Task: estimate the r²SCAN result for CaRu2Al3 (P4/mmm).
Answer: lattice constant a 3.085 Å, unit-cell parameter c 10.34 Å, theoretical density 5.452 g/cm³ and mean nearest-neighbor separation 2.641 Å

Task: estimate the PBEsol result for cotunnite-type calcium hydride.
Answer: lattice constant a 5.799 Å, b lattice parameter 3.525 Å and unit-cell parameter c 6.673 Å
In experiments on it, a = 5.945, b = 3.592, c = 6.805 Å (powder X-ray diffraction, on the paper's own axes).

Task: estimate the HSE06 result for barium magnesium copper arsenide (Ba$_3$Mg$_2$Cu$_2$As$_4$) (P$\bar{3}$m1).
Answer: lattice constant a 4.421 Å, unit-cell parameter c 16.87 Å, theoretical density 5.161 g/cm³, mean nearest-neighbor separation 2.817 Å, shortest Mg–X distance (X in the first shell) 2.678 Å and maximum distance from Mg to its first-shell neighbors 2.711 Å

Q: What does r²SCAN give for the Ag-Zn-Al compound Ag$_2$Zn$_5$Al (Pbam) (+3% biaxial strain in the (010) plane)?
A: The lattice constant a is 5.825 Å, the b lattice parameter is 10.65 Å, the unit-cell parameter c is 4.050 Å, the theoretical density is 7.527 g/cm³, the mean nearest-neighbor separation is 2.658 Å and the shortest Zn–X distance (X in the first shell) is 2.653 Å.

Task: estimate the r²SCAN result for Ga$_2$Al$_3$N$_4$P (I$\bar{4}$m2).
Answer: lattice constant a 3.293 Å, unit-cell parameter c 22.52 Å, theoretical density 4.180 g/cm³ and mean nearest-neighbor separation 1.968 Å

Task: estimate the r2SCAN+D3 result for Bi$_2$Ge$_3$O$_9$ (P6$_3$/m).
Answer: lattice constant a 6.966 Å and unit-cell parameter c 9.830 Å
Experimentally, it has a = 7.006, c = 9.786 Å (diffraction).

Task: estimate the r²SCAN result for the point defect Ni$_\text{P}$ in Mg$_2$PN$_3$ (Cmc2$_1$) (1 in 6).
Answer: lattice constant a 9.736 Å, b lattice parameter 5.722 Å, unit-cell parameter c 4.707 Å, avg. dopant–NN distance (4 neighbors) 1.793 Å and atomic volume change ΔΩ/Ω$_0$ 1.336 %

Task: estimate the HSE06 result for the point defect Pt$_\text{Mg}$ (site 1 of 2) in β-magnesium molybdate (1 in 8).
Answer: lattice constant a 10.30 Å, b lattice parameter 9.404 Å, unit-cell parameter c 7.057 Å, avg. dopant–NN distance (6 neighbors) 2.204 Å and atomic volume change ΔΩ/Ω$_0$ 1.597 %